Crystal & Symmetry & System & Theory & Remark & Result & experiment \\
\hline
antiperovskite Sc3PbB & - & valence-band holes & r2SCAN + spin-orbit coupling & The undoped crystal's own electrons and holes change the coefficient by 10 μV/K or more up to 10²¹ per cm³ at 300 K, up to 10²¹ at 600 K and up to 10²¹ at 900 K, and the second set's often at heavier doping and lower temperature too. Those values hang on the overlap, and on giving electrons and holes the same relaxation time. r2SCAN can close a real gap. HSE06 gives these bands no gap & Seebeck coefficient at 900 K (doping 1e+18 per cm³) 36 μV/K; Seebeck coefficient at 900 K (doping 1e+19 per cm³) 37 μV/K; Seebeck coefficient at 900 K (doping 1e+20 per cm³) 41 μV/K; Seebeck coefficient at 900 K (doping 1e+21 per cm³) 63 μV/K & - \\
CaCdGe & P-62m & - & r2SCAN + spin-orbit coupling & The undoped crystal's own electrons and holes change the coefficient by 10 μV/K or more up to 10²⁰ per cm³ at 300 K, up to 10²⁰ at 600 K and up to 10²⁰ at 900 K, and the second set's often at heavier doping and lower temperature too. Those values, of which some even have their sign reversed, hang on the overlap, and on giving electrons and holes the same relaxation time. r2SCAN can close a real gap. HSE06 gives these bands no gap & undoped Seebeck coefficient (300 K) -21 μV/K; undoped Seebeck coefficient (600 K) -65 μV/K; undoped Seebeck coefficient (900 K) -80 μV/K & - \\
Gd4SiS3 & I4/mmm & - & r2SCAN & - & net moment 0.0 μB/atom & - \\
ordered NaI0.2Br0.8 & I4/mmm & - & r2SCAN+rVV10 & - & distance to the next valence band 0.00 eV & - \\
Sc2V2O7 & P-1 & - & r2SCAN+U and HSE06 & - & strongest infrared line 404 cm-1; strongest infrared line's intensity 2864 km/mol; total infrared intensity 19272 km/mol; highest polar longitudinal frequency 893 cm-1 & - \\
scandium(III) selenite (Sc2(SeO3)3) & P63/m & - & r2SCAN & - & volume 16 Å³/atom & volume = 15.68 Å³/atom (diffraction) \\
Cd3NpO6 & R-3 & - & r2SCAN & - & shear modulus 32 GPa; Young's modulus 87 GPa & - \\
PdSe2O7 & I4/m & - & HSE06 & - & calculated band gap 2.3 eV & - \\
LaAuO3 & P21/m & - & r2SCAN & - & nearest neighbours (Au–O) 2.00 Å; nearest neighbours (La–O) 2.41 Å & - \\
lithium hydride (LiH) & Fm-3m & - & HSE06+D3 & - & energy of formation -0.5 eV/atom & formation enthalpy = -90.54 kJ/mol (powder, 298.15 K, National Bureau of Standards evaluation of thermochemical measurements) \\
WMoS8 & Amm2 & - & vdW-DF-cx & - & energy of formation -0.5 eV/atom & - \\
ordered ScAs0.5Sb0.5 & R-3m & biaxially strained by +1.5% in the (10-10) plane & r2SCAN & - & lattice constant c 20.20 Å; density 5.091 g/cm³; mean distance to the nearest neighbour 2.803 Å; shortest distance from Sb to its first shell of neighbours 2.933 Å; longest distance from Sb to its first shell of neighbours 2.950 Å; strain normal to the (10-10) plane -1.122 % & - \\